First-principles data

According to DFT-PBEsol, ZnAg$_{2}$SiTe$_{3}$S (P1, No. 1) (remark: without LO-TO splitting) has a top zone-centre optical mode of 434 cm⁻¹.

According to r²SCAN+rVV10, Nb4S9Br8 (I4mm) has an E$_{hull}$ of 42 meV atom⁻¹, a crystal binding energy relative to isolated atoms of 4.09 eV per atom and a calculated density of 3.80 g cm⁻³.

At the DFT-r2SCAN level, Sc4FeZn (C2/c) shows a Fe-site V$_{zz}$ of -4.24 ×10²¹ V/m², a Fe quadrupolar asymmetry parameter η$_{Q}$ of 0.06, a Zn-site V$_{zz}$ of -2.31 ×10²¹ V/m², a Zn quadrupolar asymmetry parameter η$_{Q}$ of 0.21, a Zn quadrupolar coupling constant C$_{Q}$ (absolute value) of 6.82 MHz and a highest NQR transition frequency for Zn of 2.03 MHz.

At the DFT-r2SCAN level, TiNiPdZn (I-4m2) shows an average interband ε₂ between 800 and 2500 nm of 34.

At the SevenNet-l3i5 (machine-learned potential) level, CuAl2-type Ta$_{2}$Ni (I4/mcm, No. 140) (+2% biaxial strain in the (100) plane) shows a volume of 15.9 A^3/atom. Experiment gives unstrained Ta2Ni (I4/mcm) a volume of 15.69 Å³/atom (diffraction).

According to PET-OMat-S (machine-learned potential), Ir$_{2}$RhAg (Pmm2, No. 25) has a volume of 15.1 A^3/atom.

According to DFT-HSE06, SrLa$_{6}$Te$_{8}$ (Fm$\bar{3}$m, No. 225) has a calculated fundamental gap including spin–orbit effects of 0.00 eV.

According to r²SCAN+rVV10, the (100) face of Au$_{3}$TiTe$_{4}$ (P$\bar{4}$3m, No. 215) has a work function of 4.97 eV.